Simulation summary

Formula  Symmetry  System  Theory  Remark  Result  measured
Heusler Ru₂MnGa  Fm3̄m, #225  -  B3LYP  -  lattice constant a 6.051 Å  a = 5.992 Å (L21, 298 K)
Ba₂CuGa  P2₁/m, #11  -  r2SCAN  -  volume 32.9 Å³ per atom  -
BaAgZn  P-6m2  -  r2SCAN  -  plasma frequency 4.73 eV; rms Fermi velocity 6.14 ×10⁵ m/s; resistivity times mean free path 14.9 ×10⁻¹⁶ Ω m²; lowest plasma frequency 3.85 eV; highest plasma frequency 5.12 eV; resistivity times mean free path along best axis 13.7 ×10⁻¹⁶ Ω m²  -
LuCuSi  P6₃/mmc, #194  -  r2SCAN  -  width of hyperbolic range 0.17 eV; mean interband ε2 from 800 to 2500 nm 33  -
AlGeBr₅  Cc, #9  -  r2SCAN+rVV10  -  electron mass (along [10−1]) 0.35 m_e; electron mass (along b) 2.8 m_e; electron mass (at 7° from [101]) 4.2 m_e  -
Sr4ZnIn  P4/mmm  -  r2SCAN  -  bulk modulus 19 GPa  -
Mg₂FeRuO₆  R3, #146  -  r2SCAN+U  -  volume 10.2 Å³ per atom  -
TlTa2S4  Imm2  -  r2SCAN  -  states at Fermi level with spin-orbit coupling 0.32 per eV per atom  -
hexagonal Ce₃Al  -  -  r2SCAN  -  mean Bader charge (Ce) 0.41 e; mean Bader charge (Al) -1.22 e  -
AgC₃N₂H₆S  P1̄, #2  -  r2SCAN+rVV10  -  shear modulus 7.6 GPa; Young's modulus 19.9 GPa; Poisson ratio 0.31; density 2.54 g/cm³; hydrostatic bulk modulus 16.5 GPa; universal anisotropy index 2.2  -
largely disordered Ti₃Pt electrode on a-HfO₂, interfacial oxygen 4.5 nm⁻²  -  -  r2SCAN with HSE06 band edges  a learned potential made the glass; doubtful  hole barrier 4.379 eV  -
InGa₆P₄Sb₃  Cm, #8  +1.5% [010] uniaxial strain  SevenNet-l3i5 (machine-learned potential)  -  volume 25.2 Å³ per atom  -
La₂W₂O₉  P1̄, #2  holes  HSE06 with spin–orbit coupling  -  Seebeck coefficient at 900 K (doping 1e+18 per cm³) 760 μV/K; Seebeck coefficient at 900 K (doping 1e+19 per cm³) 561 μV/K; Seebeck coefficient at 900 K (doping 1e+20 per cm³) 363 μV/K; Seebeck coefficient at 900 K (doping 1e+21 per cm³) 167 μV/K  -
Mg5Sn3Se8  R-3m  -  PBEsol  -  lowest optical phonon at the zone centre (negative if imaginary) 53.65 cm⁻¹  -
Mn₃TiO₆  P1, #1  -  r2SCAN+U  -  elastic constant (C24) -22.0 GPa; elastic constant (C25) -27.8 GPa; elastic constant (C26) -8.5 GPa; elastic constant (C34) 4.8 GPa; elastic constant (C35) -22.3 GPa; elastic constant (C36) -11.2 GPa  -
Nb₂BSb  P6₃/mmc, #194  -  r2SCAN  -  reflectance (450 nm) 47 %; reflectance (550 nm) 49 %; reflectance (633 nm) 50 %; reflectance (650 nm) 50 %  -
ScAlCO  P63mc  -1.6% uniaxial strain along [1-100]  r2SCAN  -  energy relative to the unstrained cell 3.214 meV/atom; uniaxial stress, positive in tension -5.359 GPa  -
TlAcSnCl₆  P4₂nm, #102  Mössbauer hyperfine parameters of 119Sn  r2SCAN+rVV10  -  isomer shift against CaSnO3 or SnO2 (Sn) 4.38 mm/s; quadrupole splitting (Sn) 0.15 mm/s; field gradient Vzz (Sn) -1.71 ×10²¹ V/m²; field gradient's asymmetry (Sn) 0.61  -
Li₂CoGeS₄  Pc, #7  -  HSE06  -  electronic permittivity 4.70; refractive index 2.17; birefringence 0.055; reflectance below the gap 0.136; electronic polarisability 20.9 Å³ per formula unit  -
Au3Ge  Pm-3m  -  LDA  -  Poisson's ratio (Hill average) 0.456; longitudinal speed of sound in a polycrystal 3.279 km/s; transverse speed of sound in a polycrystal 0.933 km/s; elastic Debye temperature 123.0 K  -
Y₃Ni₁₃B₂  P6/mmm, #191  -  r2SCAN  the magnetic order is undecided  net magnetic moment 0.00 μB per atom  Y3Ni13B2 (phase not stated): saturation moment per atom 0.0139 μB (5 K, in 5 T, weak ferromagnetism)
RbUBS₄  P2₁/m, #11  -  r2SCAN  -  electron density of states mass 3.4 m_e; effective density of conduction states at 300 K 1.6e+20 per cm³; distance to the next conduction band of its spin 0.10 eV; distance to the conduction bottom of the other spin 0.86 eV; hole mass 9.8 m_e; hole density of states mass 10 m_e  -
LaRu₂Al₂B  P4/mmm, #123  -  r2SCAN  -  volume 16.8 Å³ per atom  volume 16.73 Å³/atom (295 K, diffraction)
La₃Ga₂Ge₃  Cmcm, #63  -  r2SCAN  -  mean interband ε2 from 800 to 2500 nm 27  -
CsTlNiI₄  P2₁/m, #11  -  r2SCAN+U+rVV10  -  computed band gap 1.67 eV  -
Pt₄GaAl₃  R3, #146  -  r2SCAN  -  shear modulus 77.7 GPa; Young's modulus 207 GPa; Poisson ratio 0.33; density 13.2 g/cm³; hydrostatic bulk modulus 203 GPa; universal anisotropy index 0.01  -
TlMnNpS₄  P2₁/m, #11  -  HSE06  -  computed least direct gap 0.41 eV  -
HfNb(PO4)3  R3c  -  r2SCAN  -  mean electron effective mass 3.30 electron masses  -
La4N2S3  Pnnm  -  r2SCAN  -  rms displacement along one axis at 0 K (La) 0.035 Å; rms displacement along one axis at 0 K (N) 0.060 Å; rms displacement along one axis at 0 K (S) 0.055 Å  -
Pb(SCN)2  C2/c  -  r2SCAN shifted to the HSE06 gap with spin–orbit coupling  -  onset of direct absorption at 1 per μm 3.08 eV; computed onset above band gap 0.10 eV; onset of direct absorption at 10 per μm 3.27 eV; direct absorption at 589 nm 0.00 per μm; efficiency of an ideal solar cell 0.5 μm thick by direct absorption 3.5 %  -
Sc₃Zr₂Co₂  C2/m, #12  (001) slab, Sc-terminated, with Co beneath  r2SCAN  -  work function 2.87 eV  -
Ti₂Fe₃As₂  R3m, #160  -  r2SCAN  -  largest shear thickness coupling k2 0.5 %; largest clamped film e31f 0.64 C/m²; largest harvesting figure 0.82 GPa  -